1. zinc-blende aluminum arsenide, interstitial Ru diffusion, charge state +2: RPA+ on r2SCAN's orbitals (remark: At the highest saddle the closed shell isn't the lowest electronic state; If the spin changes on the way, to 2 unpaired electrons, the barrier in r2SCAN in the smaller cell could be as low as 2.23 eV; If the spin changes on the way, to 4 unpaired electrons, the barrier in r2SCAN could be as low as 2.14 eV; If the spin changes on the way, to 4 unpaired electrons, the barrier in HSE06 could be as low as 2.14 eV; r2SCAN's gap at that k-point is only 0.36 eV in one structure, and the RPA is unsure at small gaps) migration barrier (in all three dimensions) 2.35 eV
2. Zn₇Pt₄Ca₃ (space group #12): r2SCAN width of hyperbolic range 0.00 eV, mean interband ε2 from 800 to 2500 nm 50
3. C12H22O6Zn (space group P-1): r2SCAN+rVV10 electron mass (at 18° from [1−10]) 2.0 m_e, electron mass (at 12° from c) 6.5 m_e, electron mass (at 30° from a) 16 m_e
4. CoSnCl6 (space group R-3): PBEsol bulk modulus 31 GPa
5. Ga₂Hf₃ (space group #127): LAK density of states within about 0.2 eV of the Fermi level 0.940 states/eV per atom
6. LiNiPO4 (space group Pnma): AM05 volume 9.7 Å³/atom; vs experiment: volume 9.81 Å³/atom (diffraction)
7. Heusler TiCo₂Ge: r2SCAN mean on site force constant (Co) 144 N/m, mean on site force constant (Ti) 200 N/m, mean on site force constant (Ge) 168 N/m
8. alpha-alumina (space group #167), F–Ge complex (F_O–Ge_Al): PBE0 (remark: some electrons of F_O–Ge_Al(-3) may be the host's own) transition level above valence band (0/-3) 7.74 eV
9. Ni₆ScGe₄ (space group #187): r2SCAN interband ε2 (3 eV) 15, interband ε2 (5 eV) 9.8
10. Ba6RhSn2 (space group P21/c): r2SCAN field gradient Vzz (Rh) -1.59 ×10²¹ V/m², field gradient's asymmetry (Rh) 0.93, field gradient Vzz (Sn) 4.41 ×10²¹ V/m², field gradient's asymmetry (Sn) 0.69
11. C₂H₈Br₂Si₂ (space group #61): r2SCAN+rVV10 energy above hull 80 meV/atom, cohesive energy 3.60 eV/atom, density 2.15 g/cm³
12. AgLaCaTeSe₂ (space group #63): r2SCAN+rVV10 energy above hull 122 meV/atom, cohesive energy 4.52 eV/atom, density 5.56 g/cm³, formation energy with spin-orbit coupling -1.600 eV/atom
13. Ti8ON7 (space group Fm-3m), neutral N vacancy, site 24d at 0 0.25 0.25, N-rich: r2SCAN formation energy 3.20 eV
14. RhNiLaSbP (space group #129): r2SCAN plasma frequency 2.23 eV, rms Fermi velocity 3.16 ×10⁵ m/s, resistivity times mean free path 37.7 ×10⁻¹⁶ Ω m², lowest plasma frequency 1.89 eV, highest plasma frequency 2.38 eV, resistivity times mean free path along best axis 32.0 ×10⁻¹⁶ Ω m²
15. ZrSe₃ (zirconium triselenide) (space group #11), As substituting for Se (As_Se), Wyckoff 2e, x = 0.61, y = 0.25, z = 0.83: r2SCAN+rVV10 with HSE06 band edges unpaired electrons (charge +1) 0.00, unpaired electrons (charge 0) 1, unpaired electrons (charge -1) 0.00
16. Fm-3m MgO(100) on Pnma MoO3(100): r2SCAN+rVV10 work of separation 0.306 J/m², shortest distance across 2.33 Å, interface dipole -1.32 eV
17. manganese aluminum boride MAB phase (space group #65), +1% (001) biaxial strain: BEEF-vdW net magnetic moment 0.16 μB/atom
18. Pt₂YBaP₂ (space group #164): r2SCAN electrons per atom (filled shells, Ba 5p) 6.0, band centre from the Fermi level (filled shells, Ba 5p) -13.52 eV, electrons per atom (filled shells, Y 4d) 1.9, band centre from the Fermi level (filled shells, Y 4d) -3.26 eV, electrons per atom (filled shells, Pt 5d) 9.1, band centre from the Fermi level (filled shells, Pt 5d) -3.58 eV
19. Al₃CuSc₄ (space group #123): r2SCAN states at the Fermi level 0.58 per eV per atom
20. PtPdSe4 (space group P21/c): rVV10 lowest optical phonon at the zone centre (negative if imaginary) 15.49 cm⁻¹
21. Au₂CaF₈ (space group #97): r2SCAN volume 15.1 Å³/atom
22. Sn₂CuCa₆N (space group #225): r2SCAN shear modulus 31 GPa, Young's modulus 76 GPa
23. Zn₂Ti₃O (space group #213), (001) slab, d_slab = 5.1 Å: PBEsol density of states within about 0.2 eV of the Fermi level 1.069 states/eV per atom
24. KSbO3 (space group Fd-3m): r2SCAN distance to the next valence band 0.00 eV
25. Cu₂Li₃O₄ (space group #12): r2SCAN elastic constant (C11) 163 GPa, elastic constant (C12) 75.1 GPa, elastic constant (C13) 46.1 GPa, elastic constant (C22) 335 GPa, elastic constant (C23) 49.9 GPa, elastic constant (C33) 75.8 GPa
26. Ge3Te2O12 (space group R-3), (01-15) surface: r2SCAN surface energy 1.05 J/m2
27. Ga₂ZnGeN₄ (space group #121), at a temperature of 300 K: r2SCAN cubic forces at classical thermal displacements percent of harmonic 14, four phonon percent of heat carrying phonons scattering 3, tunnelling percent of conductivity 0.00
28. Al₃GaP₃N (space group #25): GFN1-xTB (tight binding) elastic Debye temperature 452.1 K
29. AlCuNa₂P₂ (space group #72): r2SCAN volume 17.9 Å³/atom
30. Rh3PtSi2 (space group Pmc21): r2SCAN mean interband ε2 from 800 to 2500 nm 43
31. Ir₂CeSi (space group #141): r2SCAN log moment slope with log volume 2.20, hydrostatic bulk modulus 169 GPa
32. ordered In₀.₂₅Al₀.₇₅Sb (space group #215), antisite In on the Al sublattice (In_Al), at the allowed chemical potentials that minimize its formation energy: r2SCAN+rVV10 with HSE06 band edges formation energy with Fermi level at valence band top (charge 0) -0.01 eV